Within MACE-MPA-0 (machine-learned potential), YAlN2 (P4/nmm) (remark: without LO-TO splitting) is found to have a highest zone-center phonon frequency of 797 cm⁻¹.

A neutral Mg vacancy defect (Vac<sub>Mg</sub>) in perovskite MgKF<sub>3</sub> (40-atom cell) was studied in PBE, where its theoretical widest gap near the Fermi level equals 7.384 eV and its theoretical gap between filled and empty levels equals 0.000 eV.

Within PBEsol, Ti<sub>5</sub>Ge<sub>3</sub> (P6<sub>3</sub>/mcm) is found to have a lattice constant a of 7.496 Å and a lattice constant c of 5.149 Å. In the lab, it shows a = 7.552, c = 5.234 Å (Mn5Si3 type (D8_8), X-ray diffraction).

Ca<sub>2</sub>GeSiN<sub>4</sub> (I-4) was studied in r²SCANh, where its volume equals 12.5 Å³ per atom.

B3 AlP (+3% biaxial strain in the (001) plane) was studied in GW (G₀W₀@PBE), where its theoretical band gap equals 1.97 eV. In experiments on unstrained AlP (cubic, F-43m), the band gap is 2.42 eV.

Within HSE06, spinel WNa<sub>2</sub>O<sub>4</sub> is found to have a theoretical least direct gap of 6.82 eV.

cubic ZrN (-2.25% biaxial strain in the (001) plane, other dimensions held) was studied in WC, where its lowest optical phonon at the zone centre (negative if imaginary) equals 498.1 cm⁻¹.

Within PET-OMat-S (machine-learned potential), antifluorite Na<sub>2</sub>Te (-0.8% uniaxial strain along [110]) is found to have a volume of 32.8 Å³ per atom. When unstrained Na2Te (Fm-3m) is measured, the volume is 32.60 Å³/atom (diffraction).

The (111) surface of Ho2Zr2O7 (Fd-3m) was studied in r²SCAN (remark: may be polar), where its surface energy equals 1.43 J/m².

Within PBEsol, L12 NbRu3 (Pm-3m) is found to have a density of 11.52 g/cm³, a mean distance to the nearest neighbour of 2.723 Å, a lattice constant a of 3.851 Å and a mean distance from the Ru site to its 12 nearest neighbours of 2.723 Å.

Within a test of r²SCAN+U's magnetic order (no splitting calculated), FeF2 (C2/m) is found to have a mean altermagnetic splitting in HSE06 of 0.000 eV.

Ta<sub>2</sub>AsP (P-6m2) was studied in r²SCAN, where its resistivity times mean free path, ρλ (in the basal plane) equals 73.97 10⁻¹⁶ Ω m², its resistivity times mean free path, ρλ (along c) equals 38.17 10⁻¹⁶ Ω m², its Poisson's ratio (Hill average) equals 0.239, its longitudinal speed of sound in a polycrystal equals 5.562 km/s, its transverse speed of sound in a polycrystal equals 3.255 km/s and its elastic Debye temperature equals 421.7 K.

Within PBE, Sc2InYN4 (R-3m) is found to have a theoretical smallest direct gap of 1.600 eV.

Within PBEsol, zinc-blende BP (F-43m) is found to have a static dielectric constant of 9.4. When it is measured, the static permittivity is 11.

Ga<sub>3</sub>P<sub>2</sub>As (P3m1) was studied in PET-OMAD-S (machine-learned potential), where its bulk modulus equals 73 GPa.

AuPt (P4/mmm) was studied in WC (remark: doubtful: it includes the strain energy of another functional's geometry), where its energy of mixing from Pt and Au in the Fm-3m structure equals 81.31 meV/atom.

Within AM05, AuCu<sub>3</sub>Sc<sub>4</sub> (Im-3m) is found to have a volume of 17.1 Å³ per atom.

Nb substituting for Hf (site 2 of 2) in Hf2MoWO10 (Cm) (1 in 4) was studied in PW91, where its density of states within about 0.4 eV of the Fermi level equals 0.056 states/eV per atom.

Within r²SCAN, Os<sub>7</sub>Lu<sub>6</sub>Ge<sub>5</sub> (P-62m) is found to have a net magnetic moment of 0.03 μB per atom.

Within r²SCAN, Mg<sub>2</sub>LuLa (Fm-3m) is found to have a volume of 28.5 Å³ per atom.

Within HSE06, Hf<sub>2</sub>BaRaO<sub>6</sub> (Fm-3m) is found to have a net magnetic moment of 0.00 μB per atom.

SnAc<sub>3</sub>Se<sub>3</sub> (C2) (start: r²SCAN) was studied in GW (G₀W₀@r²SCAN), where its theoretical band gap equals 0.58 eV.

Within r²SCAN, harmonic, NbBe<sub>2</sub>N<sub>3</sub> (Cc) is found to have a lowest optical phonon at Γ (negative if imaginary) by r2SCAN of 115 cm⁻¹, a highest phonon at Γ without the LO shift by r2SCAN of 851 cm⁻¹, a lowest phonon among the waves that double the cell (negative if imaginary) by r2SCAN of 103 cm⁻¹, a top of the phonon spectrum by r2SCAN of 998 cm⁻¹, a mean phonon frequency by r2SCAN of 516 cm⁻¹ and a ratio of the lowest phonon gap's upper edge to its lower (1 if there is no gap) by r2SCAN of 1.

Within r²SCAN+rVV10, monoclinic InSe is found to have a density of 6.04 g/cm³, an energy above competing phases of 14 meV/atom and a cohesive energy of 3.31 eV/atom. In the lab, InSe (phase not stated) shows a density of 5.55 g/cm³.

Within PBE, Mn<sub>2</sub>RbS<sub>4</sub> (P2/m) is found to have a largest atomic moment of 2.43 μB, a magnetisation of 0.37 T, a size of the spin polarisation at Fermi level of 100 % and a lead of parallel spins over the best other order of -0.2 meV per magnetic atom.

Within PBEsol, TiNbMo2 (P2/m) is found to have a lowest optical phonon at the zone centre (negative if imaginary) of 166.2 cm⁻¹, an electron-phonon coupling constant λ of 0.773 and an electrons' mean free path at 300 K of 3.974 nm.

Within PBE, Ta5W3PdS (P4/nmm) is found to have a net magnetic moment of 0.00 μB per atom.

Within r²SCAN+rVV10, Al<sub>3</sub>Fe<sub>2</sub>S<sub>7</sub> (P1) is found to have a density of 2.77 g/cm³, an energy above competing phases of 54 meV/atom and a cohesive energy of 4.49 eV/atom.

Tl2CdSiSe4 (I-42m) was studied in HSE06, where its theoretical least direct gap equals 1.26 eV.

Within r²SCAN, Pb<sub>3</sub>Lu (Pm-3m) is found to have a density of 11.73 g/cm³, an energy above competing phases of 34 meV/atom and a states at Fermi level of 0.65 per eV per atom.

a pyrite PtP<sub>2</sub>(001) slab (11.4 Å film) was studied in PBEsol, where its surface ionization energy equals 5.43 eV.

Within EAM (force field), CoPtCu (P3m1) (-0.8% biaxial strain in the (0001) plane) is found to have an energy relative to the unstrained cell of 1.577 meV/atom and a mean in-plane stress, positive in tension of -2.582 GPa.